Ga3Mg [Pm-3m, #221] was studied in r²SCAN, where its volumetric mass density equals 5.45 g/cm^3, its energy relative to competing phases equals 78 meV per atom, its cohesive energy of the solid equals 2.60 eV/atom and its Fermi-level density of states equals 0.30 per eV per atom.

The point defect Hf(Ta) (site 1 of 2) in C7Cr3Ta4 [R3, #146] (site fraction 1/8) was studied in HSE03, where its average DOS within approximately ±0.4 eV of the Fermi level equals 0.142 states/eV per atom, its near-EF spin polarization equals -0.23 %, its net magnetic moment of the simulation cell (spin only) equals 16.19 Bohr magnetons and its largest atomic spin magnetic moment equals 2.568 Bohr magnetons.

BaFe2Se3 [Pnma] was studied in r²SCAN, where its sound velocity, longitudinal equals 3.34 km s⁻¹, its transverse speed of sound equals 1.82 km s⁻¹ and its θD equals 204 K. In experiments on it, the Debye temperature is 183 K (polycrystal, calorimetric, T^3 term of a T^3 + T^5 fit to low-temperature heat capacity).

Within LDA, a neutral Ni-on-Pd antisite (next to 2 Fe, 4 Ni and 6 Pd) in FePd2Ni [P2/m] (32-atom cell) is found to have an average DOS within approximately ±0.4 eV of the Fermi level of 1.050 states/eV per atom, a near-EF spin polarization of -60.93 %, a net magnetic moment of the simulation cell (spin only) of 34.14 Bohr magnetons and a largest atomic spin magnetic moment of 2.958 Bohr magnetons.

Ag3As4CsHg2Se10SnTe2 [P1, #1] was studied in r²SCAN+rVV10, where its mean atomic volume equals 29 Å^3/atom.

Within HSE06, a neutral Mn interstitial in stannite-type CuMn2InSe4 [I-42m] (32-atom cell, from the pure elements) (remark: doubtful: it includes the strain energy of another functional's geometry) is found to have an E_form of 1.4 eV.

Within r²SCAN+rVV10, Cmcm La3TaO7(001) on R-3c PrAlO3(10-14) is found to have an interface separation energy of 1.80 J m-2, a shortest distance across the interface of 1.86 angstrom and a dipole-induced potential shift at the interface of -0.02 eV.

glassy Ti0.62Ta0.23Sc0.1Zr0.05O2.065 was studied in r²SCAN+rVV10 (remark: a learned potential made the glass), where its Cahill-Watson-Pohl minimum thermal conductivity at room temperature equals 1.1 W/m-K, its high-T Cahill-Watson-Pohl minimum thermal conductivity equals 1.2 W/m-K, its longitudinal elastic wave speed equals 5.50 km s⁻¹ and its vT equals 2.98 km s⁻¹.

La2MnO2Se2 [P-4m2, #115] was studied in HSE06, where its computed minimum direct band gap equals 3.32 eV.

Within r²SCAN+U and HSE06, O5PSnV [P-1, #2] is found to have a static k value of 22.

Within r²SCAN, AlAu4YZn2 [R-3m, #166] is found to have a partial DOS of Y 4d states at EF per eV and Y atom of 0.75, a partial DOS of Au 5d states at EF per eV and Au atom of 0.071, a partial DOS of Zn 3d states at EF per eV and Zn atom of 0.006 and a partial DOS of Al 3p states at EF per eV and Al atom of 0.37.

Within r²SCAN, BaCu2Sn2 [C2/m] is found to have an ε″ (interband, 3 eV) of 13 and an ε″ (interband, 5 eV) of 6.5.

Within GGA-PBEsol, C2GaPZr4 [P-6m2, #187] is found to have an average DOS within approximately ±0.4 eV of the Fermi level of 0.438 states/eV per atom.

Within r²SCAN, GaLaMg2N [Cmcm, #63] is found to have a n(La 5d) per atom summed over filled states of 1.8, a mean energy of the filled lanthanum 5d states measured from the Fermi level of -2.65 eV, a n(La 4f) per atom summed over filled states of 0.2, a mean energy of the filled lanthanum 4f states measured from the Fermi level of -1.94 eV, a n(Ga 4s) per atom summed over filled states of 1.5 and a mean energy of the filled gallium 4s states measured from the Fermi level of -6.35 eV.

C6H10Ag2I2N2S2 [P-1, #2] was studied in r²SCAN+rVV10, where its computed minimum direct band gap equals 1.36 eV and its computed fundamental gap including spin–orbit effects equals 1.21 eV.

AgAlAs2In2Te2 [P-4m2, #115] was studied in G0W0@r²SCAN (with r²SCAN's spin-orbit coupling added), where its computed G0W0+SOC direct band gap equals 0.75 eV and its computed minimum direct gap minus fundamental gap from G0W0 with spin-orbit coupling equals 0.00 eV.